Simulation summary

formula	symmetry	system	experiment	functional	remark	result
Cs2PbYbCl6	Fm-3m	-	-	r2SCAN+rVV10	-	mean Bader charge on cesium atoms 0.89 e; mean Bader charge on lead atoms 1.30 e; mean Bader charge on ytterbium atoms 1.61 e; mean Bader charge on chlorine atoms -0.78 e
Y4InCBi	No. 63	-	-	r²SCAN	-	L* 69; a* coordinate in CIELAB color space 5; b* 1; C* (CIELAB color) 5
Ni2PdSn	No. 63	-	-	GGA-PBEsol	-	mean density of states in a window of roughly ±0.2 eV centred on E_F 0.520 states/eV per atom; Voigt–Reuss–Hill shear modulus 61.57 GPa; VRH Young's modulus 166.3 GPa; Poisson's ratio (Voigt–Reuss–Hill average) 0.350; longitudinal sound speed in the polycrystalline material 5.049 km s⁻¹; polycrystalline transverse sound velocity 2.424 km s⁻¹
Bi3Se4	No. 166	-	formation enthalpy = -204.5 kJ/mol (powder, 298 K, EMF of concentration cells)	r2SCAN+rVV10	-	formation energy -0.34 eV/atom
NiGe(001) (Pnma)/CaWO4(001) (I41/a) interface	-	-	-	r2SCAN+rVV10	-	shortest distance across the interface 2.14 angstrom; interfacial dipole 0.791 eV
ordered InAs0.5P0.5	No. 122	-	-	r2SCAN+rVV10	-	c_v at 298 K 0.275 J/g·K
Y5Sn3	No. 193	-	-	r²SCAN	-	modulus of hydrostatic compression 64.6 GPa
Na2BaMnCl8	No. 10	-	-	r2SCAN+U+rVV10 shifted to the HSE06 gap	-	refractive index in the long-wavelength limit 2.02; electronic dielectric constant 4.08; real part of the complex refractive index at 589 nm 2.38; Δn (long-wavelength limit) 0.096; refractive-index anisotropy at 589 nm 0.202; photon energy at which the direct absorption coefficient reaches 1 μm⁻¹ 1.65 eV
K2Cd2OSe2	C2/m	+3% biaxial strain in the (010) plane	-	LDA	-	lowest zone-center optical phonon frequency (negative if imaginary) 56.58 cm^-1
Pd5Al	Pmmn	-	-	r²SCAN	-	mean density of states in a window of roughly ±0.4 eV centred on E_F 0.792 states/eV per atom; Voigt–Reuss–Hill shear modulus 41.23 GPa; VRH Young's modulus 115.1 GPa; Poisson's ratio (Voigt–Reuss–Hill average) 0.396; longitudinal sound speed in the polycrystalline material 4.749 km s⁻¹; polycrystalline transverse sound velocity 1.974 km s⁻¹
Mn3FePd4	No. 10	(001) plane strained biaxially by +1%, remaining dimensions unchanged	-	r²SCAN	-	mean density of states in a window of roughly ±0.2 eV centred on E_F 0.495 states/eV per atom; near-E_F spin polarization -52.97 %; largest atomic spin magnetic moment 4.082 Bohr magnetons
LaTaN3	No. 8	T/K = 600	-	r²SCAN	-	grain-interior phonon thermal conductivity parallel to a at 100 nm grain size 2.3 W m⁻¹ K⁻¹; b-axis lattice thermal conductivity of a single 100 nm grain 4.2 W m⁻¹ K⁻¹; κ_L along c in a single 100 nm grain 2.1 W m⁻¹ K⁻¹
Co(0001) on PbO(001) (litharge structure)	-	-	-	r2SCAN+rVV10	-	interfacial separation 2.55 angstrom
(203)-oriented MgPd11P2 surface	No. 123	-	-	r²SCAN	-	surface energy per unit area 1.57 J/m^2
amorphous Si73Al22Ca5 oxide	-	-	-	r2SCAN+rVV10	a learned potential made the glass; this method failed its lab check; its conductivities tend to be low	Allen–Feldman thermal conductivity κ_AF at T = 600 K 1.11 W m⁻¹ K⁻¹
Si	-	Pd_Si–H_i center	-	HSE	shallow levels aren't counted	most positive stable charge state 1 e; lowest stable charge state -1 e
Al3AsSe3	Cm	-	-	r²SCAN	-	volumetric mass density 3.79 g cm⁻³; E_hull (compound itself excluded from the hull) 10 meV/atom; cohesive energy E_c 3.92 eV/atom
Ca2NiIrZn	No. 44	-	-	r²SCAN	-	interband ε_2 at 0.5 eV 46; interband ε_2 at 0.75 eV 27; interband ε_2 at 1 eV 18; interband ε_2 at 1.25 eV 25; interband ε_2 at 1.5 eV 22; interband ε_2 at 2 eV 13
La6Rh2PtN	No. 146	-	-	r²SCAN	-	closest La–N contact distance 2.61 angstrom; closest La–Rh contact distance 2.86 angstrom; closest La–Pt contact distance 2.95 angstrom
TiRhZn2	No. 11	-	-	r²SCAN	-	abs. cross section per particle volume (small sphere in water, 400–700 nm) 13 μm²/μm³; abs. cross section per particle volume (small sphere in water, 700–1350 nm) 4.9 μm²/μm³
DyRh3B2	P6/mmm	(0001) surface, ending in half a plane of DyB2 over 3 Rh	-	r²SCAN	-	surface energy per unit area 2.30 J/m^2
Ca3SiO	Pm-3m	-	-	HSE06 + SOC	-	intrinsic thermopower at 300 K with a scattering rate proportional to the density of states -120 μV/K; intrinsic thermopower at 600 K with a scattering rate proportional to the density of states -45 μV/K; intrinsic thermopower at 900 K with a scattering rate proportional to the density of states -15 μV/K
In3AlN2As2	No. 156	-	-	HSE	-	formation energy 0.02 eV/atom
La12Mn5C15	No. 189	-	-	r²SCAN	-	Fermi-level DOS projected onto La 5d orbitals (per eV per La atom) 0.28; Fermi-level DOS projected onto La 4f orbitals (per eV per La atom) 0.034; Fermi-level DOS projected onto Mn 3d orbitals (per eV per Mn atom) 0.27; Fermi-level DOS projected onto C 2p orbitals (per eV per C atom) 0.065